Simulation summary

r²SCAN gives Zr3NiIn2 [P-3m1, trigonal] a frequency of the lowest Γ-point optical mode (negative values denote imaginary frequencies) of -114.2 1/cm.
PET-MAD-S 1.6 (machine-learned potential) predicts that a 2D form of B2NSb (in-plane εxx = εyy = +1.5%) has a frequency of the lowest Γ-point optical mode (negative values denote imaginary frequencies) of 139.1 1/cm.
PET-OMat-S (machine-learned potential) predicts that Sc6NiGa5 [Cmmm, orthorhombic] has a frequency of the lowest Γ-point optical mode (negative values denote imaginary frequencies) of -56.81 1/cm.
PET-MAD-S 1.6+D3(BJ) (machine-learned potential) predicts that SnGeS2Se2 [Cm] has a frequency of the lowest Γ-point optical mode (negative values denote imaginary frequencies) of 75.70 1/cm.
MACE-MPA-0 (machine-learned potential) predicts that Nb3Ru2Mo4 [P-3m1] has a frequency of the lowest Γ-point optical mode (negative values denote imaginary frequencies) of 99.70 1/cm.
LDA gives FeSi2 [Fm-3m] (+1.2% biaxial strain in the (001) plane) a frequency of the lowest Γ-point optical mode (negative values denote imaginary frequencies) of 310.2 1/cm.
rev-vdW-DF2 gives L12 FePd3 (at 10 gigapascals) a frequency of the lowest Γ-point optical mode (negative values denote imaginary frequencies) of 144.2 1/cm.
MACE-MPA-0 (machine-learned potential) predicts that GaAl3P3As [Pm, monoclinic] has a frequency of the lowest Γ-point optical mode (negative values denote imaginary frequencies) of 87.37 1/cm.
PBEsol predicts that 2H delafossite AgAlO2 (shear strain of +3.38% between the [11-20] and [0001] directions) has a frequency of the lowest Γ-point optical mode (negative values denote imaginary frequencies) of 50.69 1/cm, a lattice thermal conductivity at 300 K, averaged over x, y and z of 39.76 W/mK, a 300 K lattice thermal conductivity (LTC) transverse to the c axis of 43.32 W/mK, a lattice thermal conductivity κL along c at 300 K of 32.62 W/mK and a mean κ_lat of the monoisotopic crystal at T = 300 K of 40.27 W/mK.
MACE-MPA-0 (machine-learned potential) gives TaNbW2C2 [P3m1, trigonal] a frequency of the lowest Γ-point optical mode (negative values denote imaginary frequencies) of 52.42 1/cm.
PBEsol predicts that Ge5S4Te [C2/m, monoclinic] has a frequency of the lowest Γ-point optical mode (negative values denote imaginary frequencies) of -100.2 1/cm.
r²SCAN predicts that Rb2CdThSe4 [P2/m, monoclinic] has a frequency of the lowest Γ-point optical mode (negative values denote imaginary frequencies) of 38.84 1/cm, an average electronic part of the relative permittivity of 5.213 and an isotropically averaged refractive index n(λ → ∞) of 2.283.
HSE06 gives CaScLi2Ga2 [P-3m1, trigonal] a frequency of the lowest Γ-point optical mode (negative values denote imaginary frequencies) of 87.93 1/cm.
r²SCAN predicts that Sr2InNbO6 [Fm-3m] has a frequency of the lowest Γ-point optical mode (negative values denote imaginary frequencies) of -168.8 1/cm, an average electronic part of the relative permittivity of 4.242, an isotropically averaged refractive index n(λ → ∞) of 2.060 and a refractive index difference ne − no of 0.000.
HSEsol gives HfNbInAl [P4mm, tetragonal] a frequency of the lowest Γ-point optical mode (negative values denote imaginary frequencies) of 98.06 1/cm.
HSE06 gives ScInSe2 [P63/mmc, hexagonal] ((0001) biaxial strain, ε = -2%) a frequency of the lowest Γ-point optical mode (negative values denote imaginary frequencies) of 36.40 1/cm.
PBEsol predicts that La4Pd3O8 [I4/mmm, tetragonal] has a frequency of the lowest Γ-point optical mode (negative values denote imaginary frequencies) of 21.74 1/cm.
PET-OMat-S (machine-learned potential) predicts that MnFe2Ni3 [P4/mmm, tetragonal] has a frequency of the lowest Γ-point optical mode (negative values denote imaginary frequencies) of 129.0 1/cm.
In experiments on unstrained IrSb3 (Im-3), the thermal conductivity is 16 W/(m K) (300 K). In experiments on unstrained IrSb3 (skutterudite, Im-3), the thermal conductivity is 20 W/(m K) (polycrystal, 298 K, hot-pressed). PBEsol gives IrSb3 [Im-3] (-2.4% biaxial strain in the (111) plane) a frequency of the lowest Γ-point optical mode (negative values denote imaginary frequencies) of 79.04 1/cm, a lattice thermal conductivity at 300 K, averaged over x, y and z of 18.35 W/mK, a 300 K lattice thermal conductivity (LTC) transverse to the c axis of 18.37 W/mK, a lattice thermal conductivity κL along c at 300 K of 18.29 W/mK and a mean κ_lat of the monoisotopic crystal at T = 300 K of 18.51 W/mK.
HSE06 gives Co2HfSi2 [I4/mmm] a frequency of the lowest Γ-point optical mode (negative values denote imaginary frequencies) of 141.5 1/cm.
r²SCAN gives Sn5GeSi3C [Cm, monoclinic] ((001) biaxial strain, ε = -3%) a frequency of the lowest Γ-point optical mode (negative values denote imaginary frequencies) of 51.53 1/cm.
HSE06 predicts that PbRuTeO6 [P312, trigonal] has a frequency of the lowest Γ-point optical mode (negative values denote imaginary frequencies) of 67.80 1/cm.
PBEsol predicts that TaNbV3 [Cm, monoclinic] (at 3 gigapascals) has a frequency of the lowest Γ-point optical mode (negative values denote imaginary frequencies) of 137.9 1/cm.
EAM (force field) predicts that ZrTiPd [P4/nmm, tetragonal] (remark: doubtful: it relaxed to a cell whose proportions differ from the given one's by over 8%) has a frequency of the lowest Γ-point optical mode (negative values denote imaginary frequencies) of 87.73 1/cm.